Within r2SCAN, Ca2WO5 in C2 (T/K = 300) is found to have a median mean free path Λ of thermal energy carriers of 30 nm, a thermal-conductivity-weighted median phonon group velocity of 2.6 km/s and a κ-weighted median phonon relaxation time of 10 ps.
Al on Si's site in BaSiO3 in P212121 was studied in r2SCAN with HSE06 band edges, where its ZPL energy for electron capture by the 0 charge state equals 4.94 eV, its E_rel (e⁻ capture at q = 0) equals 1.59 eV, its average phonon energy for electron capture in charge state 0 equals 50 meV, its vertical emission energy for radiative electron capture by the 0 state equals 3.35 eV and its 300 K emission peak width (FWHM) for capture of a CBM electron by the 0 charge state equals 0.77 eV.
Within r2SCAN, Mg2HgSSe2 in P3m1 is found to have a formation energy from the elements of -1.1 eV per atom.
MgCd3Se4 in P-43m was studied in DD-r2SCANH with spin-orbit coupling, where its calculated band gap equals 2.4 eV.
Ba3Mg2Au4In2 in P-3m1 was studied in r2SCAN, where its ωp equals 3.55 eV, its RMS Fermi velocity equals 4.87 ×10⁵ m/s, its λ × ρ0 equals 21.7 ×10⁻¹⁶ Ω m², its ωp,min equals 2.83 eV, its largest intraband plasma frequency equals 3.86 eV and its ρλ product along the best axis equals 19.3 ×10⁻¹⁶ Ω m².
Within BLYP, NbFeCoSi in F-43m is found to have a density of states N(E) averaged over approximately EF ± 0.2 eV of 0.338 states/eV per atom, a mean magnitude of the group velocity on the Fermi surface of 2.685 10⁵ m/s, a spin polarisation near the Fermi level of 88.43 % and a max. atomic spin moment ms of 1.014 μB.
Within r2SCAN, NaCl-type GaTe is found to have a rigidity modulus of 23.1 GPa, a modulus of elasticity in tension of 60.5 GPa, a Poisson coefficient of 0.31, a crystallographic density Dx of 6.52 g cm⁻³, a bulk modulus −V(∂P/∂V) of 53.8 GPa and a universal anisotropy index (5G_V/GR + KV/KR − 6) of 0.01. When GaTe (C2/m) is measured, the bulk modulus is 30 GPa (lattice constants under pressure). When GaTe (monoclinic, C2/m) is measured, the density is 5.44 g/cm³.
Within r2SCAN, B6P in R-3m is found to have a calculated band gap of 2.7 eV. When it is measured, the band gap is 3.35 eV.
Hf2NbRh5 in Pbam was studied in r2SCAN, where its dNN(Nb–Rh) equals 2.60 Å and its dNN(Hf–Rh) equals 2.70 Å.
CaRhSb2 in R3m was studied in r2SCAN+rVV10, where its total DOS at the Fermi energy calculated with SOC equals 0.35 per eV per atom.
Within r2SCAN, SrMg2Au2Zn2 in R-3m is found to have an Au 5d electron count per atom (filled states) of 9.8, an occupied Au 5d band center relative to the Fermi level of -5.09 eV, a Zn 3d electron count per atom (filled states) of 10 and an occupied Zn 3d band center relative to the Fermi level of -7.51 eV.
Within r2SCAN, CaGa2As2O7 in R32 is found to have a lowest zone-center optical phonon frequency (negative if imaginary) of 46.73 cm-1.
NpOF3 in C2/m was studied in r2SCAN+rVV10, where its calculated lowest direct bandgap equals 1.47 eV and its calculated SOC-corrected band gap equals 1.30 eV.
Within r2SCAN+rVV10, NiFeSe2 in P-4m2 is found to have a g(EF) of 0.70 per eV per atom.
Within r2SCAN, NaZn13-type LaCu13 is found to have a wavelength of the dip in reflectivity of 510 nm and a reflectivity at the dip wavelength of 56 %.
Within r2SCAN+U, CoCr3(PO4)4 in Pm is found to have a calculated volume deformation potential of the minimum direct band gap of -1.99 eV, a relative change in magnetic moment per unit volumetric strain, (dM/M)/(dV/V) of 0.05 and a bulk modulus −V(∂P/∂V) of 83.6 GPa.
SrFe12O19 in P6_3/mmc was studied in RPBE, where its formation energy from the elements equals -1.3 eV per atom.
Within HSE06, SnV2(PO4)3 in C2 is found to have a max abs(m) in V atomic spheres of 1.50 μB.
NiAuAg2 in R3m was studied in MACE-MPA-0 (machine-learned potential), where its formation energy from the elements equals 0.1 eV per atom.
Na5Fe3F14 in P2_1/c was studied in r2SCAN+U, where its elastic constant C46 equals -0.6 GPa.
Dy6FeTe2 in P-62m was studied in r2SCAN+rVV10, where its mean Bader basin volume V_Bader of Dy equals 22.1 Å^3, its mean Bader basin volume V_Bader of Fe equals 29.3 Å^3 and its mean Bader basin volume V_Bader of Te equals 36.9 Å^3.
the (110) LaYInGa surface in F-43m (d_slab = 5.3 Å) was studied in MACE-MPA-0 (machine-learned potential), where its specific surface energy equals 0.7 J/m^2.
RuAl2 (001)/Li2Se (110) was studied in r2SCAN+rVV10, where its work of separation equals 0.95 J/m^2, its shortest nearest-neighbor distance across the interface equals 2.59 Å and its interface dipole barrier equals 1.24 eV.
CaCuAs in P-6m2 was studied in PET-OMAD-S (machine-learned potential), where its elastic stiffness c44 equals 27.29 GPa, its Poisson's ratio νH in the Hill approximation equals 0.250, its vL (polycrystal) equals 4.856 km/s, its aggregate shear-wave velocity VS equals 2.804 km/s and its ΘD (elastic) equals 343.2 K.
Within r2SCAN, CuAgAu2 in P4/mmm is found to have a ratio of absorption cross-section to particle volume for a small sphere suspended in water at wavelengths of 400 to 700 nm of 31 μm²/μm³ and a ratio of absorption cross-section to particle volume for a small sphere suspended in water at wavelengths of 700 to 1350 nm of 0.99 μm²/μm³.
Within r2SCAN, AgAl3As2Se2 in P-4m2 is found to have a V/N of 24 Å3/atom.
LuBi2O4Cl in P4/mmm was studied in r2SCAN, where its valence-band hole effective mass within the ab plane equals 0.67 mₑ.
AlAs (110)/AgCl (100) was studied in r2SCAN+rVV10, where its work of separation equals 1.06 J/m^2, its shortest nearest-neighbor distance across the interface equals 2.26 Å and its interface dipole barrier equals 1.10 eV.
BiAsSe3 in Pnma was studied in r2SCAN+rVV10, where its rigidity modulus equals 10 GPa and its modulus of elasticity in tension equals 27 GPa.
C16H11ClO2 in P-1 was studied in r2SCAN+SOC, where its spin splitting of the valence band equals 0.00 meV, its k-linear spin-splitting coefficient of the valence band equals 0.00 eV Å, its energy separation of the spin-split conduction bands equals 0.00 meV and its spin-splitting coefficient α for conduction electrons equals 0.00 eV Å.
A Pd substitutional on Ga (Pd_Ga) in ZnGa2O4 in I4_1/amd (1 out of 8) was studied in PBEsol, where its substitution energy equals 4.5 eV.
119Sn Mössbauer spectroscopy of Mn3Cr2Sn(PO4)6 in P1 was studied in r2SCAN, where its Sn IS vs. CaSnO3 or SnO2 equals -0.15 mm/s, its quadrupolar splitting for Sn equals -0.31 mm/s, its principal EFG component Vzz at the Sn site equals 3.65 ×10²¹ V/m² and its EFG asymmetry parameter η at the Sn site equals 0.28.